Computed values

- Ni2IrZnN [P4/mmm]: r2SCAN density ρ 11.37 g cm⁻³, E<sub>coh</sub> per atom 4.52 eV atom⁻¹, density of states at the Fermi level 0.64 per eV per atom
- vacancy-ordered double perovskite Cs<sub>2</sub>GeCl<sub>6</sub>: HSE06 magnetic moment per atom 0.0 μB/atom
- Ni2Fe3F10 [C2/m]: r2SCAN+U density ρ 4.54 g cm⁻³
- wurtzite AlP [P6<sub>3</sub>mc, hexagonal]: PBE theoretical energy band gap 2.0 eV; vs experiment: AlP (F-43m): band gap 2.45 eV (300 K, indirect absorption edge)
- MgGa2S4 [I-4]: vdW-DF3-opt2 magnetic moment per atom 0.0 μB/atom
- hexagonal NbOs<sub>3</sub> [P6<sub>3</sub>/mmc, hexagonal]: PET-OMAD, quasi-harmonic to first order (on a structure that the potential relaxed and DFT didn't) orientationally averaged coefficient of linear thermal expansion α at 300 K from a machine-learned interatomic potential 8.3 ppm/°C, mean linear thermal expansion coefficient from 300 to 1000 K predicted by a machine-learning potential 8.6 ppm/°C, α<sub>a</sub>(300 K) from a machine-learned interatomic potential 5.8 ppm/°C, MLIP-predicted axial thermal expansion coefficient α<sub>b</sub> at 300 K 5.8 ppm/°C, linear thermal expansion coefficient α<sub>c</sub> at 300 K calculated with a machine learning interatomic potential 13.3 ppm/°C
- MnFeAs [P-62m]: PBE E<sub>f</sub> -0.2 eV atom⁻¹
- monoclinic Mn<sub>6</sub>Fe<sub>3</sub>Se<sub>10</sub> [P2, monoclinic]: r2SCAN (remark: the magnetic order is undecided) largest atomic magnetic moment 4.04 Bohr magnetons, volume magnetization μ<sub>0M</sub> 0.00 T, E(lowest non-FM order) − E(FM) -347 meV per magnetic atom